First-principles data

Compound  Space group  Case  Method  Remark  Result  experiment
Y₂AsS  R-3m, no. 166  -  r2SCAN  -  E_f -2.07 eV/atom  -
silicon diphosphide (SiP₂)  Pnnm, no. 58  -  r2SCAN+rVV10  -  average volume per atom 16.0 Å³/atom  SiP2 (Pa-3): volume = 15.28 Å³/atom (diffraction)
KBaNb₂O₆  P4/mmm, no. 123  -  PBE  -  E_f -2.71 eV/atom  -
Sc₂AlGaO₆  R3, no. 146  (0001) biaxial strain, ε = +2.4%  SevenNet-l3i5 (machine-learned potential)  -  E_strain 14.64 meV/atom; average in-plane stress (tensile positive) 9.099 GPa  -
ScAg2Mg  Fm-3m  -  PET-OMAD-S (machine-learned potential)  -  average volume per atom 18.4 Å³/atom  -
LiAg₂Al  Fm-3m, no. 225  -  PBEsol  without LO-TO splitting  highest Γ-point phonon frequency 368 cm-1  -
Zn₂SSe (11-20) surface  P3m1, no. 156  d_slab = 3.8 Å  BLYP+D3  -  surface IP 5.78 eV  -
TiNiSi  F-43m  -  LDA  -  computed direct band gap 1.248 eV  -
Li2RhGa  F-43m  on the lattice of Li2AuGa  LDA  -  average DOS within approximately ±0.2 eV of the Fermi level 0.354 states/eV per atom; average Fermi velocity 7.315 10⁵ m/s  -
ZrTiPd₂  Pmmn, no. 59  spin polarization neglected  r2SCAN  -  D_calc 8.35 g/cm3; E_coh 5.21 eV/atom; Fermi-level density of states 0.527 per eV per atom  -
Ga₂Sb₂Te₅  P3m1, no. 156  -  r2SCAN with spin-orbit coupling  -  Rashba parameter at the conduction band minimum (r2SCAN) 0.22 eV Å; uniaxial spin fraction at the CB edge (r2SCAN) 50 %; overall proportion of CBM spin polarization along one axis from r2SCAN 50 %; valley splitting at the valence band maximum (r2SCAN) 0.000 meV  -
V₂B  Cmcm, no. 63  -  r2SCAN  -  net magnetic moment μ 0.00 Bohr magnetons per atom  -